First-principles data

Formula  Space group  System  Method  Remark  Result  observed
K2NiO3  Cmcm  -  DFT (r2SCAN)  -  magnetization M 0.0 Bohr magnetons per atom  -
CaGaGeH  P3m1, trigonal  -  PET-OMAD-S (machine-learned potential)  -  elastic tensor component C44 33.55 GPa; Hill-averaged Poisson ratio 0.244; polycrystalline longitudinal sound velocity 4.680 km s⁻¹; polycrystalline transverse sound velocity 2.723 km s⁻¹; elastic Debye temperature θ_D 350.3 K  -
barium metal-I  -  -  PBEsol+SOC  -  electronic DOS in a window of about ±0.2 eV centered on the Fermi energy 1.309 states/eV per atom  -
Al3NP2  P3m1, trigonal  under biaxial strain of -0.8% in the (11-20) plane  DFT (PBEsol)  -  lowest zone-center optical phonon frequency (negative if imaginary) 83.68 1/cm  -
BaGaBO3H2  P63/m, hexagonal  point defect Ge_B, 16.7% Ge-doped  DFT (PBEsol)  -  net magnetic moment of the simulation cell (spin only) 1 Bohr magnetons; maximum site-projected spin moment 0.192 Bohr magnetons  -
RbTlAl2Te4  I422  -  hybrid DFT (HSE06)  -  theoretical E_gap 2.7 eV  -
Cr2NiAs3  R-3c  -  DFT (r2SCAN)  -  theoretical E_gap 0.0 eV  -
KPt2S3  R-3m, rhombohedral  -  DFT (r2SCAN)  -  volume per atom 23 Å³/atom  volume 22.63 Å³/atom (diffraction)
LiMgFeH7  Pmn21  compare: mixture  PBEsol against the same mixture  -  PBEsol decomposition energy ΔE_decomp (compound minus competing-phase mixture) -4 meV atom⁻¹  -
defect chalcopyrite CdAl2Se4  I-4  -  DFT (PBEsol)  -  bulk modulus K 37 GPa  bulk modulus 52.1 GPa (defect chalcopyrite, second-order Birch-Murnaghan fit, high-pressure X-ray diffraction)
La2Al3Ge4  Cmce, orthorhombic  -  DFT (r2SCAN)  -  formation enthalpy -0.5 eV per atom  -
Tl2Hg3Se4  C2/c  -  DD-RSH-CAM with spin-orbit coupling  -  theoretical E_gap 1.8 eV  optical gap 1.57 eV (at an unstated temperature)
NiAg3  P-6m2  -  revPBE  doubtful  maximum site-projected spin moment 0.224 Bohr magnetons  -
KTaO3  Pm-3m  -  DFT (PBEsol)  -  lowest zone-center optical phonon frequency (negative if imaginary) 76.69 1/cm  -
CdSnPSb  R3m  Si substituting for P, 1 in 7  DFT (PBEsol)  doubtful  substitution energy 1.3 eV  -
NbMoO5Br  Cm, monoclinic  -  r²SCAN+rVV10  -  volume per atom 15 Å³/atom  -
fluorite-type CoSi2  Fm-3m  -  DFT (PBEsol)  without LO-TO splitting  highest phonon wavenumber at q = 0 (without LO–TO splitting) 344 1/cm  -
lithia (Li2O)  Fm-3m, cubic  [001], [110] shear strain component = +0.75%  PET-OMat-S (machine-learned potential)  without LO-TO splitting  highest phonon wavenumber at q = 0 (without LO–TO splitting) 527 1/cm  unstrained Li2O (antifluorite, Fm-3m): highest zone-centre phonon 520 cm⁻¹ (powder, Raman spectroscopy)
Mn2V5O8  C2/m, monoclinic  -  r²SCAN+U  -  maximum on-site magnetic moment 3.88 Bohr magnetons; μ_0M 0.21 T; energy gain of the FM state over the most stable alternative spin configuration -199 meV per magnetic atom  -
germanium carbide (GeC)  R-3m, rhombohedral  +3% uniaxial deformation along [1-100], cell otherwise fixed  r²SCAN+D3(BJ)  -  hole effective mass m_h* harmonically averaged over directions 0.280 mₑ  -
zinc iodate (Zn(IO3)2)  P21, monoclinic  -  DFT (r2SCAN)  -  magnetization M 0.0 Bohr magnetons per atom  -
AgBiSeS  Cmc21  -  hybrid DFT (HSE06)  -  theoretical E_gap 1.6 eV  -
Y3MgN  Pm-3m  -  DFT (r2SCAN)  -  volume per atom 23 Å³/atom  -
zirconium mononitride (ZrN)  P63/mmc, hexagonal  -  DFT-LDA  without LO-TO splitting  highest phonon wavenumber at q = 0 (without LO–TO splitting) 473 1/cm  -